Calculated properties

| Compound | Symmetry | Case | Method | V/N [Å³ per atom] | measured |
|---|---|---|---|---|---|
| Ni<sub>3</sub>GaAl<sub>2</sub> | P4/mmm | - | r²SCAN | 12 | - |
| Ag<sub>3</sub>Te<sub>2</sub> | P4mm | - | r2SCAN+rVV10 | 24 | - |
| CaPb<sub>4</sub>S<sub>5</sub> | Immm | - | r²SCAN | 26 | - |
| Pt<sub>3</sub>B | Imm2 | - | r²SCAN | 13 | - |
| TlCuZrTe<sub>2</sub>S | Cmcm | - | r2SCAN+rVV10 | 25 | - |
| SrCaAg<sub>4</sub> | Imm2 | - | r²SCAN | 24 | - |
| cobalt dioxide | C2/m | - | r2SCAN+U | 10 | CoO2 (Cm): volume 10.12 Å³/atom (diffraction) |
| Mn2Nb3VO12 | Pc | - | r2SCAN+U | 11 | - |
| Ta<sub>3</sub>O<sub>7</sub>F | Cmmm | - | r2SCANh | 12 | - |
| Ba2SrV2O8 | R-3m | - | r2SCAN+D3(BJ) | 15 | - |
| GeSi<sub>7</sub> | P3m1 | biaxially strained by -1.5% in the (10-10) plane | r²SCAN | 20 | - |
| UCuP2 | I4/mmm | - | LDA | 15 | - |
| NbCrFe | Imma | - | r²SCAN | 14 | - |
| Ti<sub>2</sub>Au<sub>4</sub>Ni<sub>2</sub>B | I4/mmm | - | PBEsol | 14 | - |
| Li<sub>3</sub>Tl<sub>3</sub>CrBr<sub>8</sub> | C2/m | - | r2SCAN+U+rVV10 | 28 | - |
| Ti2PtCu | P4/mmm | - | r²SCAN | 15 | - |